We ran GGA-PBEsol on KAgHgS2 in C2/m (under biaxial strain of -3% in the (010) plane) and found that its computed E_gap is 0.34 eV.
We ran HSE on FrRuS2 in Immm and found that its computed E_gap is 0.98 eV.
When Ba3CaTiWO9 in P6_3mc is calculated with HSE, the computed E_gap is 4.42 eV.
We ran mBJ on SnWMoS6 in Cm (+2% strain along the [010] axis, no transverse cell relaxation) and found that its computed E_gap is 0.55 eV.
When BaAuZnIn in R3m is calculated with r2SCAN+rVV10, the computed E_gap is 0.00 eV.
We ran r2SCAN+SOC on LuTaS4 in C2/c (+1.5% strain along the [001] axis, no transverse cell relaxation) and found that its computed E_gap is 0.83 eV.
We ran GGA-PBEsol on CdCu2SnTe3Se in Cm and found that its computed E_gap is 0.00 eV.
When Mg3HgTe4 in P-43m is calculated with HSE, the computed E_gap is 1.95 eV.
When ZrNi4P2 in P4_2/mnm is calculated with vdW-DF3-opt2, the computed E_gap is 0.00 eV.
When ordered Mg0.8Hg0.2O in I4/m is calculated with r2SCAN+rVV10, the computed E_gap is 1.32 eV.
When ordered SiTe0.5S0.5 in Pmc2_1 is calculated with r²SCAN, the computed E_gap is 0.00 eV.
When Hf4ZrSnN8 in Amm2 (-2.4% strain applied along the [010] axis) is calculated with HSE, the computed E_gap is 0.85 eV.
When W3Se4S2 in P-6m2 is calculated with HSE, the computed E_gap is 1.08 eV.
We ran HSE on niobium hemicarbide in P4_2/mnm and found that its computed E_gap is 0.00 eV. Measurements on NbC0.5 (alloy, orthorhombic) find a band gap of 0 eV (a metal, no gap).
When Ta2SnO6 in C2/c (+2% strain applied along the [010] axis) is calculated with rVV10, the computed E_gap is 2.33 eV.
We ran HSE on K2LiGaBi2 in Ibam and found that its computed E_gap is 0.61 eV.
We ran HSE on C10H12N2O8S2 in P-1 and found that its computed E_gap is 5.06 eV.
We ran B1WC on KSr2InBr6 in R3 and found that its computed E_gap is 4.49 eV.
When FrY(SeO4)2 in P-3 is calculated with HSE, the computed E_gap is 6.20 eV.
We ran r²SCAN on RbLuMo2O8 in P-3m1 and found that its computed E_gap is 4.48 eV.
When ordered Ga0.25Al0.75N in P-43m (under biaxial strain of +0.75% in the (001) plane) is calculated with evGW0@r2SCAN, the computed E_gap is 4.99 eV. Experimentally, Ga0.25Al0.75N (alloy, wurtzite, P63mc) has a band gap of 5.25 eV (film, 300 K, deep-UV photoluminescence).
When TmAl2 in Fd-3m is calculated with r²SCAN (remark: 4f levels left out), the computed E_gap is 0.00 eV.
We ran HSE on RbScSnO4 in Pm and found that its computed E_gap is 4.51 eV.
When CoMn(PO4)2 in P2_1/m is calculated with HSE, the computed E_gap is 2.23 eV.